TPSS gives TiTaW4 (Cmmm) a calculated electronic band gap of 0.00 eV.
optB86b-vdW predicts that lutetium orthotantalate (P2/c) (+2.4% strain applied along the [010] axis) (remark: doubtful: the k-points may have missed a band edge, or a crossing of bands) has a calculated electronic band gap of 4.46 eV.
r²SCAN+rVV10 predicts that Rb2TlCd2Br7 (I4/mmm) has a calculated electronic band gap of 2.21 eV.
r2SCAN meta-GGA gives Ta2W4Mo (R-3m) a calculated electronic band gap of 0.00 eV.
HSE06 hybrid DFT gives Sr2VCl6 (P21/c) a calculated electronic band gap of 4.41 eV.
HSE06 hybrid DFT gives Ca4As2O (I-42d) a calculated electronic band gap of 1.53 eV.
DFT (PBEsol) gives Fe3Co3Ni (Fmm2) a calculated electronic band gap of 0.00 eV.
HSE06 hybrid DFT predicts that HfZr2C3 (P3m1) (+0.8% biaxial strain in the (0001) plane) has a calculated electronic band gap of 0.90 eV.
HSE06 hybrid DFT predicts that the (110) surface of BaSr4Zn (P4/mmm) (8.5 Å film) has a calculated electronic band gap of 0.00 eV.
r2SCAN meta-GGA predicts that BaScF5 (C2/c) has a calculated electronic band gap of 6.57 eV.
vdW-DF-C09 gives Ti3RuRh2 (P4/mmm) a calculated electronic band gap of 0.00 eV.
HSE06 hybrid DFT predicts that a randomly mixed alloy of La2NiPt0.5Ti0.5O6 (P21/c) has a calculated electronic band gap of 3.80 eV.
HSE12 predicts that La2GeSi (Amm2) has a calculated electronic band gap of 0.00 eV.
HSEsol predicts that Pd3Cu5 (Cmmm) (+2.4% strain applied along the [001] axis) (remark: doubtful: it relaxed to a cell whose proportions differ from the given one's by over 8%) has a calculated electronic band gap of 0.00 eV.
RS-DDH predicts that KMgBi (P4/nmm) (at 4 GPa) has a calculated electronic band gap of 1.55 eV. In experiments on KMgBi (P4/nmm) at ambient pressure, the band gap is 0.02 eV (single crystal, 5.2 K, scanning tunnelling spectroscopy).
HSE06 hybrid DFT gives Fr2NiH4 (P42/mnm) a calculated electronic band gap of 3.46 eV.
HSE06 hybrid DFT gives Mn3B7O13I (F-43c) a calculated electronic band gap of 5.45 eV.
HSE06 hybrid DFT gives (BF3)3(OF2)2 (C2) a calculated electronic band gap of 5.95 eV.
HSE06 hybrid DFT predicts that the Ba2InO3Br(100) surface (P4/nmm) (t_film = 8.5 Å) has a calculated electronic band gap of 2.71 eV.
r²SCANh gives NaYIn2I6 (R3) a calculated electronic band gap of 3.59 eV.
SCAN0 gives ZnIn2S2Se2 (P1) (at 8 GPa) a calculated electronic band gap of 3.19 eV.
DD-RSH-CAM with spin-orbit coupling gives Bi2O(SeO3)2 (P42/ncm) a calculated electronic band gap of 3.84 eV.
r2SCAN meta-GGA predicts that LaFe3Pt2 (P6/mmm) has a calculated electronic band gap of 0.00 eV.
HSE06 hybrid DFT gives Ge5Te6 (R-3) a calculated electronic band gap of 0.50 eV.
HISS predicts that BiTl2FeO6 (P1) (120° spin spiral) has a calculated electronic band gap of 2.12 eV.
WC predicts that ordered GeS0.5Te0.5 (Cm) ((001) biaxial strain, ε = -0.5%) has a calculated electronic band gap of 0.39 eV.
HSE06 hybrid DFT predicts that C12H12Cl2GaN (P21) has a calculated electronic band gap of 3.92 eV.
HSE06 hybrid DFT gives SrB2PtO6 (R-3) (-3.6% biaxial strain in the (0001) plane) a calculated electronic band gap of 4.28 eV.
HSE06 hybrid DFT gives Cd2AgAlTe4 (I-42m) (lattice fixed to that of Mg2AgAlTe4) a calculated electronic band gap of 1.84 eV.
r2SCAN meta-GGA gives magnesium bismuthate (P321) a calculated electronic band gap of 0.77 eV. Measurements on Bi2MgO6 (P42/mnm) find an optical gap of 1.61 eV (diffuse reflectance).
HSEsol gives Mg16TiSn15As16P16 (C2) a calculated electronic band gap of 1.75 eV.
WC predicts that PbAl2SnO6 (Amm2) has a calculated electronic band gap of 1.43 eV.